Simulation summary

We ran rev-vdW-DF2 on GeBi2Te4 (R-3m) (R-3m site ordering, fraction of unlike pairs = 20%) and found that its E_f is -0.2 eV/atom. Measurements on GeBi2Te4 (alloy, R-3m) find a formation enthalpy of -0.1688 eV/atom (quantitative DTA).

We ran r²SCAN on ZnSrSbH (P4/nmm) and found that its Sr-4d N(E_F) per eV per Sr atom is 0.005, its Zn-3d N(E_F) per eV per Zn atom is 0.002, its Sb-5s N(E_F) per eV per Sb atom is 0.00, its Sb-5p N(E_F) per eV per Sb atom is 0.053 and its H-1s N(E_F) per eV per H atom is 0.001.

When the (011) face of bismuth tantalum chloride (BiTaCl8) (Pnma) is calculated with r²SCAN+rVV10, the γ_surf is 0.1 J m-2.

We ran r²SCAN+U on Ca(VO)2(PO4)2·4H2O (P1) and found that its C44 is 22.9 GPa, its C55 is 27.0 GPa, its C66 is 39.1 GPa, its C14 is 0.9 GPa, its C15 is 1.0 GPa and its C16 is -0.5 GPa.